{"formula": "C13H9N3O4Se", "sg": "P-1", "xc": "r²SCAN+rVV10", "distance to the next valence band [eV]": 0.01}
{"formula": "Al2As4Ba2Sr", "sg": "C2/m", "case": "electron carriers", "xc": "HSE06 + spin-orbit coupling", "highest power factor over relaxation time (with a coefficient of at least 100 microvolt per K, 600 K) [×10¹⁰ W/(m K² s)]": 14}
{"formula": "hexagonal Ti(0001)/rhombohedral InF3(01-12) interface, coincidence cell 2", "xc": "r²SCAN+rVV10", "shortest distance across [Å]": 1.98, "interface dipole [eV]": -1.35}
{"formula": "monoclinic HfO2", "sg": "P21/c", "case": "Sc on Hf's site next to interstitial Li", "xc": "HSE06", "remark": "some electrons of Sc_Hf–Li_i(-1) may be the host's own; at or just beyond a band edge in HSE06", "transition level above valence band (-1/-2) [eV]": 5.70, "transition level below conduction band (-1/-2) [eV]": -0.01}
{"formula": "BaO6PdTe", "sg": "P312", "case": "Pd on the Te site (Pd_Te)", "xc": "r²SCAN with HSE06 band edges", "transition level above valence band (-1/-2) [eV]": 2.47, "transition level below conduction band (-1/-2) [eV]": 0.85}
{"formula": "BiInSn3", "sg": "P2_1/m", "xc": "HISS+SOC", "theoretical band gap [eV]": 0.00}
{"formula": "ScMn2Al5", "sg": "I4/mmm", "xc": "PBEsol", "resistivity at 300 K [μΩ cm]": 22.0}
{"formula": "Ag16B8In7S32Sc (102)", "sg": "I-4", "xc": "r2SCAN", "surface energy [J/m2]": 0.42}
{"formula": "C7H8AgN5O3", "sg": "P-1", "xc": "r²SCAN+rVV10", "field gradient Vzz (Ag) [×10²¹ V/m²]": -16.9, "field gradient's asymmetry (Ag)": 0.57}
{"formula": "BaCl8IrLi2", "sg": "P-1", "xc": "r²SCAN+rVV10", "electron effective mass [m_e]": 9.10}
{"formula": "Sr2NiReO6", "sg": "I4/m", "case": "(101) surface, ending in Ni over O", "xc": "r2SCAN", "work function [eV]": 3.20}
{"formula": "Li2Nb2OSe3", "sg": "P3m1", "xc": "HSE06", "density [g/cm³]": 5.990, "mean distance to the nearest neighbour [Å]": 2.476, "lattice constant a [Å]": 3.313, "lattice constant c [Å]": 13.20, "mean distance from the O site to its 6 nearest neighbours [Å]": 2.339}
{"formula": "Sr2GdMoO6", "sg": "P21/c", "xc": "r²SCAN+U", "distance to the next valence band of its spin [eV]": 0.00}
{"formula": "C11H11NO6", "sg": "P-1", "xc": "r²SCAN+rVV10", "electron effective mass [m_e]": 8.90}
{"formula": "spinel trigermanium tetranitride (311)", "xc": "r2SCAN", "surface energy [J/m2]": 2.13}
{"formula": "CsO4SrV", "sg": "P2_1/m", "xc": "r2SCAN", "remark": "elastically unstable", "elastic constant (C44) [GPa]": 6.4, "elastic constant (C55) [GPa]": 11.4, "elastic constant (C66) [GPa]": -8.9, "elastic constant (C15) [GPa]": -8.5, "elastic constant (C25) [GPa]": -0.4, "elastic constant (C35) [GPa]": -2.9}
{"formula": "F6Hg3MoSe2", "sg": "P-1", "xc": "r²SCAN+U", "remark": "Some of its fitted couplings may be false, so none of these values can be relied on", "Curie Weiss temperature [K]": 0.34}
{"formula": "ZrPN3", "sg": "C2/c", "xc": "r2SCAN", "rms displacement at 298 K (Zr, a) [Å]": 0.073, "rms displacement at 298 K (Zr, b) [Å]": 0.059, "rms displacement at 298 K (Zr, c) [Å]": 0.058, "rms displacement at 298 K (P, a) [Å]": 0.050, "rms displacement at 298 K (P, b) [Å]": 0.056, "rms displacement at 298 K (P, c) [Å]": 0.052}
{"formula": "BaSrMnZn2As2O2", "sg": "I4mm", "case": "+1% biaxial strain in the (001) plane, other dimensions held", "xc": "HSE06", "theoretical band gap [eV]": 0.00}
{"formula": "CdGaON", "sg": "Pca21", "case": "V on Ga's site", "xc": "a hydrogen-like model (on r²SCAN's band mass)", "remark": "a hydrogen-like estimate", "defect's donor level, below the conduction-band bottom [eV]": 0.02, "defect's deepest level, from the nearer band edge [eV]": 0.07}
{"formula": "MgSnSb2", "sg": "I-42d", "xc": "r²SCAN+rVV10", "shear modulus [GPa]": 18.1, "Young's modulus [GPa]": 47.4, "Poisson ratio": 0.31, "density [g/cm³]": 4.68, "hydrostatic bulk modulus [GPa]": 42.1, "universal anisotropy index": 0.70}
{"formula": "Ba4IrSr5", "sg": "I4/mmm", "xc": "r2SCAN", "remark": "metallic, and in good metals electrons carry most of the heat", "bulk over shear modulus": 1.56, "longitudinal sound speed [km/s]": 2.39, "transverse sound speed [km/s]": 1.41, "mean sound speed [km/s]": 1.56, "Debye temperature [K]": 123, "minimum lattice thermal conductivity [W/(m K)]": 0.20}
{"formula": "AlLa3", "sg": "Pm-3m", "xc": "PBEsol", "remark": "doubtful", "electron-phonon coupling constant λ": 1.782, "electrons' mean free path at 300 K [nm]": 1.349, "observed": "electron–phonon coupling constant 0.88 (single crystal, by McMillan's formula, McMillan equation)"}
{"formula": "N6Sc8Zr", "sg": "R-3", "xc": "r2SCAN", "absorption of a small sphere in water (400 to 700 nm) [μm²/μm³]": 33, "absorption of a small sphere in water (700 to 1350 nm) [μm²/μm³]": 7.8}
{"formula": "Sr2PdAl3", "sg": "P63/mmc", "xc": "r2SCAN", "interband ε2 (3 eV)": 11, "interband ε2 (5 eV)": 6.4}
{"formula": "MgP", "sg": "P42/mnm", "xc": "r2SCAN", "highest phonon frequency [cm-1]": 447, "mean phonon frequency [cm-1]": 252, "Debye temperature of the mean phonon frequency [K]": 484, "widest phonon gap [cm-1]": 57, "zero point energy [meV/atom]": 46.9, "isochoric specific heat at 298 K [J/(g K)]": 0.787}
{"formula": "CuMn3O4", "sg": "C2/m", "xc": "r²SCAN+U", "formation energy [eV/atom]": -1.70}
{"formula": "Cs2Nb3O5Cl7", "sg": "C2/c", "xc": "r²SCAN+rVV10", "highest phonon frequency [cm-1]": 947, "mean phonon frequency [cm-1]": 241, "Debye temperature of the mean phonon frequency [K]": 463, "widest phonon gap [cm-1]": 77, "zero point energy [meV/atom]": 44.9, "isochoric specific heat at 298 K [J/(g K)]": 0.420}
{"formula": "CdGeP2", "sg": "I-42d", "case": "on the lattice of CdGeAs2", "xc": "r²SCAN+SOC", "theoretical band gap [eV]": 0.50, "observed": "unstrained CdGeP2 (I-42d): band gap 1.8 eV"}
{"formula": "AgGeS4Sn", "sg": "Imma", "xc": "r2SCAN", "remark": "metallic, and in good metals electrons carry most of the heat", "bulk over shear modulus": 4.66, "longitudinal sound speed [km/s]": 4.30, "transverse sound speed [km/s]": 1.76, "mean sound speed [km/s]": 1.99, "Debye temperature [K]": 212, "minimum lattice thermal conductivity [W/(m K)]": 0.56}
{"formula": "CsO12P4Sm", "sg": "P2_1/c", "xc": "HSE06", "remark": "4f levels left out", "theoretical least direct gap [eV]": 7.60}
{"formula": "As4Ca3Pd2Rh2", "sg": "P-3m1", "xc": "r2SCAN", "field gradient Vzz (Rh) [×10²¹ V/m²]": 1.47, "field gradient's asymmetry (Rh)": 0.00}